Calculated properties

Crystal, Symmetry, Case, Theory, Remark, ΔEf [eV per atom], measured
orthorhombic KFeCl3 (potassium iron chloride), "Pnma, orthorhombic", -, r2SCAN+U, -, -1.7, -
Ac2GaSi, P21/m, -, r2SCAN meta-GGA, -, -0.7, -
MgS, F-43m, -, HSE06 hybrid DFT, -, -1.6, "MgS (cubic, Fm-3m): formation enthalpy -345.6 kJ/mol (298 K)"
CuCdSn4O6, Pm, -, r2SCAN meta-GGA, -, -1.2, -
triclinic La4Bi2O9 (lanthanum bismuth oxide), "P1, triclinic", -, r2SCAN meta-GGA, -, -2.8, -
C2H6O6, P21/c, -, r2SCAN+D3(BJ), -, -1.1, "formation enthalpy -1426 kJ/mol (298 K, combustion calorimetry)"
orthorhombic Ce2ThS5 (cerium thorium sulfide), "Pnma, orthorhombic", -, r2SCAN meta-GGA, -, -2.4, -
rhombohedral antimony arsenide (SbAs), "R3m, rhombohedral", -, DFT-LDA, -, 0.0, -
hexagonal Ti-Ir-Bi compound Ti6IrBi2, "P-62m, hexagonal", -, r2SCAN meta-GGA, -, -0.4, -
tetragonal Hf-Ag-Zn compound Hf2AgZn, "P4mm, tetragonal", -, r2SCAN meta-GGA, -, -0.1, -
Pb5BeS3Se3, P3m1, -, SCAN, doubtful: it includes the strain energy of another functional's geometry, -0.5, -
Mg9InAl2, P4/mmm, -, DFT (PBEsol), -, 0.0, -
monoclinic Ba5Nb5O14 (barium niobium oxide), "P2/m, monoclinic", -, r2SCAN meta-GGA, -, -3.0, -
monoclinic ZrSe2Br2, "C2/m, monoclinic", -, MS-PBEl, doubtful: it includes the strain energy of another functional's geometry, -1.2, -
cubic Mn-Pd compound MnPd, "Pm-3m, cubic", -, LAK, -, -0.5, -
orthorhombic Ti3HfC4 (titanium hafnium carbide), "Cmmm, orthorhombic", -, AM05, doubtful: it includes the strain energy of another functional's geometry, -0.9, -
Al5P2As2Sb, R3m, -, PBEsol+SOC, doubtful: it includes the strain energy of another functional's geometry, -0.4, -
trigonal SrLaAg2As2 (strontium lanthanum silver arsenide), "P-3m1, trigonal", -, r2SCAN meta-GGA, -, -0.9, -
ZnSe0.491S0.509, F-43m, random alloy, r2SCAN meta-GGA, -, -0.9, -
monoclinic PdScTe3 (palladium scandium telluride), "C2/m, monoclinic", -, r2SCAN+rVV10, -, -0.7, -
cubic Li-Cu compound Li3Cu, "Fm-3m, cubic", -, r2SCAN meta-GGA, -, 0.1, -
monoclinic CoSn3Te (cobalt tin telluride), "P21, monoclinic", -, r2SCAN+rVV10, -, 0.0, -
tetragonal Re-Pt-Ni compound Re3Pt12Ni, "P4/mmm, tetragonal", -, r2SCAN+rVV10, doubtful: it includes the strain energy of another functional's geometry, 0.0, -
tetragonal W4MoC4 (tungsten molybdenum carbide), "I4/m, tetragonal", -, PET-MAD-S 1.6 (machine-learned potential), -, 0.1, -
monoclinic Sb2Se3S, "Cm, monoclinic", -, rVV10, -, -0.2, -
Sc4SnCBi, Cmcm, -, r2SCAN meta-GGA, -, -0.8, -
Nd3InS6, Pnnm, -, r2SCAN+rVV10, -, -2.0, -
rhombohedral lutetium sesquitelluride (Lu2Te3), "R-3m, rhombohedral", -, r2SCAN+D4, -, -1.5, -
C40 tantalum digermanide, "P6422, hexagonal", -, DFT (PBEsol), -, -0.3, -
Ni6PdPt3, P21/m, -, r2SCAN meta-GGA, -, 0.0, -
InGeSe, R-3m, -, r2SCAN meta-GGA, -, -0.5, -
monoclinic Rb2NaRhI2Br4, "C2/m, monoclinic", -, r2SCAN meta-GGA, -, -1.4, -